Calculations on PdAu$_{2}$Sn$_{2}$Sb$_{2}$ in C2/m with r2SCAN yield an elastic shear modulus of 27.3 GPa, an E of 74.1 GPa, a ν of 0.36, a mass per unit volume of 10 g/cm3, an incompressibility K of 84.9 GPa and a universal anisotropy index A^U of 0.82. With HSE06, we obtain for the (101) surface of CuAlTeS in I212121 (ending in Te over Al, from the bulk band edges) a surface ionisation energy of 5.56 eV. With r2SCAN+rVV10, we obtain for the InGaAs$_{2}$(100) [zincblende (110)]/AlInAs$_{2}$(100) [zincblende (110)] interface a work of separation per unit interface area of 1.73 J m⁻², a closest approach of atoms across the junction of 2.45 Å and a potential step due to the interface dipole of 0.04 eV. With r2SCAN+rVV10, we obtain for Cs2SrCaBr6 in Fm-3m an average Bader volume per Cs atom of 43.7 Å^3, an average Bader volume per Sr atom of 18.3 Å^3, an average Bader volume per Ca atom of 13.1 Å^3 and an average Bader volume per Br atom of 44.1 Å^3. Calculations on P63/mmc InGaO3(0001) on P63/mmc MoSe2(0001) with r2SCAN+rVV10 yield a work of separation per unit area of 0.294 J m⁻², a d$_{min}$ (film–substrate) of 3.20 Å and an interfacial dipole shift of 0.0739 eV. With r2SCAN with HSE06 band edges, we obtain for F$_\text{S}$ in Ag$_{10}$Si$_{3}$S$_{11}$ in P-1 (Wyckoff position 2i (0.28, 0.16, 0.61), at the chemical potential limit that most favours the defect) a defect formation energy at the valence band maximum (q = +1) of 0.02 eV, a defect formation energy at the valence band maximum (q = 0) of 1.81 eV and a defect formation energy at the valence band maximum (q = -1) of 3.16 eV. Calculations on Sc4Sb3Se in Cmmm with the bands' velocities (r2SCAN, with PBEsol's spin-orbit correction) yield a ħω_p (r2SCAN, incl. any SOC correction) of 3.46 eV. Calculations on amorphous B/Si-doped Al$_{2}$O$_{3}$ (18 cation % B and 6 cation % Si) with r2SCAN+rVV10 (remark: a learned potential made the glass) yield a Cahill–Pohl κ$_{min}$ at room temperature of 1.4 W/m·K, a high-temperature limit of the Cahill-Pohl minimum thermal conductivity of 1.9 W/m·K, a longitudinal acoustic (LA) sound velocity v$_{LA}$ of 7.87 km/s and a transverse sound speed c$_{T}$ of 4.39 km/s. With HSE06, we obtain for ZnInAlS$_{4}$ in I-4 a calculated VBM–CBM gap of 3.17 eV. Calculations on Tl$_{3}$La$_{3}$NpS$_{8}$ in R-3m with HSE06 yield a calculated min. direct gap of 2.17 eV. With r2SCAN+rVV10, we obtain for Ba3Au4Sb2 in C2/m an interband contribution to ε$_{2}$ at 0.5 eV of 14, an interband contribution to ε$_{2}$ at 0.75 eV of 9.4, an interband contribution to ε$_{2}$ at 1 eV of 8.4, an interband contribution to ε$_{2}$ at 1.25 eV of 7.5, an interband contribution to ε$_{2}$ at 1.5 eV of 10 and an interband contribution to ε$_{2}$ at 2 eV of 14. Calculations on Ba2AlSbSe5 in Cmc21 with r2SCAN+rVV10 (remark: without LO-TO splitting) yield a highest optical phonon frequency at Γ of 392 cm^-1. With PBEsol, we obtain for Li$_{4}$Co in I4/m a magnetization M of 0.25 μB per atom. Calculations on Sc3Ni2Hg in P4/mmm with PBEsol yield a lowest optical phonon frequency at Γ (imaginary shown as negative) of 68.49 cm^-1. Calculations on a film of YAlO$_{3}$(100) on ferroelectric orthorhombic HfO$_{2}$(110) with r2SCAN+rVV10 with HSE06 band edges yield a valence-band offset (YAlO$_{3}$ minus HfO$_{2}$) of -0.440 eV and a conduction-band offset (YAlO$_{3}$ minus HfO$_{2}$) of 0.875 eV. Calculations on RbH$_{2}$Cl in Pmmn with r2SCAN+rVV10 shifted to the HSE06 gap yield a static refractive index n(0) of 1.51, a high-frequency dielectric constant ε$_{∞}$ of 2.29, a refractive index at 589 nm of 1.53, a Δn (long-wavelength limit) of 0.034, a Δn(589 nm) of 0.035 and an Abbe's number of 50. With r2SCAN, we obtain for Nb5W4 in I4/mmm a real part of the dielectric function at 633 nm of -2.5 and an imaginary part of the relative permittivity at 633 nm of 24. With r2SCAN, we obtain for NiAu7Zn4 in P-1 a d$_{NN}$(Ni–Zn) of 2.47 Å, a d$_{NN}$(Ni–Au) of 2.60 Å and a d$_{NN}$(Au–Zn) of 2.61 Å. With r2SCAN+rVV10 with HSE06 band edges, we obtain for N$_\text{Te}$ in InGeTe$_{3}$ in R-3 (remark: further charges may be stable) a (+1/-1) CTL above the VBM of 0.10 eV and a (+1/-1) CTL below the CBM of 1.05 eV. With HSE06 with spin–orbit coupling, we obtain for positive charge carriers (holes) in CuTaF$_{6}$ in R-3 (remark: The holes are so heavy that they may hop rather than move in bands, which the calculation assumes) a thermopower at 900 K for a doping level of 1e+18 cm⁻³ of 904 μV/K, a thermopower at 900 K for a doping level of 1e+19 cm⁻³ of 705 μV/K, a thermopower at 900 K for a doping level of 1e+20 cm⁻³ of 506 μV/K and a thermopower at 900 K for a doping level of 1e+21 cm⁻³ of 306 μV/K. Calculations on Sr2PdAl in R3m with PBEsol yield a c$_{13}$ of 13.80 GPa, a c$_{33}$ of 26.17 GPa, a c$_{44}$ of 5.75 GPa, a directionally averaged bare plasma frequency of 3.893 eV, a ħω_p,ab of 4.098 eV and an ω$_{p}$ ∥ c of 3.446 eV. With HSE06, we obtain for MgMnSe$_{2}$ in R-3m a calculated min. direct gap of 2.46 eV. With r2SCAN+rVV10 with HSE06 band edges, we obtain for Cr$_\text{In}$ in Ag$_{2}$InAlSe$_{4}$ in I-4 a (+1/0) CTL above the VBM of 0.49 eV, a (+1/0) CTL below the CBM of 1.11 eV, a (0/-1) CTL above the VBM of 1.29 eV and a (0/-1) CTL below the CBM of 0.32 eV. Calculations on silicon(IV) oxide (SiO$_{2}$) in C222$_{1}$ with LDA yield an average volume per atom of 14.6 A^3/atom. Experimentally, it has a volume of 15.08 Å³/atom (diffraction).